Calculations on V2NiPd9 (space group No. 123) with DFT-r2SCAN yield an energy above hull (E_hull) of 31 meV per atom, an E_coh of 4.43 eV/atom, a Fermi-level density of states of 1.12 per eV per atom, a γ_band of 31.8 mJ/(mol K²) and a mass per unit volume of 10.74 g/cm^3.
Calculations on SrY2Mg9 (space group No. 166) with DFT-r2SCAN yield an energy above hull (E_hull) of 14 meV per atom, an E_coh of 2.20 eV/atom, a Fermi-level density of states of 0.74 per eV per atom, a γ_band of 20.9 mJ/(mol K²) and a mass per unit volume of 2.49 g/cm^3.
With DFT-r2SCAN, we obtain for CaZrO3 (space group Cmcm) an isochoric molar heat capacity at 50 K of 11.5 J/(mol K), an isochoric molar heat capacity at 100 K of 37.5 J/(mol K), an isochoric molar heat capacity at 200 K of 79.0 J/(mol K), an isochoric molar heat capacity at 298 K of 99.0 J/(mol K), an isochoric molar heat capacity at 600 K of 117.0 J/(mol K) and an isochoric molar heat capacity at 1000 K of 122.0 J/(mol K). Measurements on CaZrO3 (Pnma) find a heat capacity of 23.88 cal/(mol K) (298 K).
Calculations on Au2SnTe (space group No. 11) with r2SCAN+rVV10 yield an energy above hull (E_hull) of 105 meV per atom, an E_coh of 3.44 eV/atom, a Fermi-level density of states of 0.27 per eV per atom, a γ_band of 2.56 mJ/(mol K²), a mass per unit volume of 11.18 g/cm^3 and a formation energy with SOC of -0.026 eV/atom.
With DFT-r2SCAN, we obtain for Ca3Pt7Cu2 (space group No. 166) an energy above hull (E_hull) of 15 meV per atom, an E_coh of 5.28 eV/atom, a Fermi-level density of states of 0.55 per eV per atom, a γ_band of 15.5 mJ/(mol K²), a mass per unit volume of 12.55 g/cm^3 and a formation energy with SOC of -0.775 eV/atom.
Calculations on YAuGe (space group No. 44) with DFT-r2SCAN yield an energy above hull (E_hull) of 45 meV per atom, an E_coh of 4.68 eV/atom, a Fermi-level density of states of 0.47 per eV per atom, a γ_band of 3.33 mJ/(mol K²), a mass per unit volume of 9.55 g/cm^3 and a formation energy with SOC of -0.901 eV/atom. When YAuGe (P63mc) is measured, the Sommerfeld coefficient is 0.66 mJ/(mol K²) (down to 0.5 K, from the heat capacity, on a single crystal).
With DFT-r2SCAN, we obtain for CaCu3P2 (space group No. 12) an energy above hull (E_hull) of 8 meV per atom, an E_coh of 3.99 eV/atom, a Fermi-level density of states of 0.17 per eV per atom, a γ_band of 2.40 mJ/(mol K²) and a mass per unit volume of 5.40 g/cm^3.
With r2SCAN+rVV10, we obtain for BaTa4S8 (space group No. 2) an energy above hull (E_hull) of 45 meV per atom, an E_coh of 6.08 eV/atom, a Fermi-level density of states of 0.37 per eV per atom, a γ_band of 11.4 mJ/(mol K²), a mass per unit volume of 6.90 g/cm^3 and a formation energy with SOC of -1.443 eV/atom.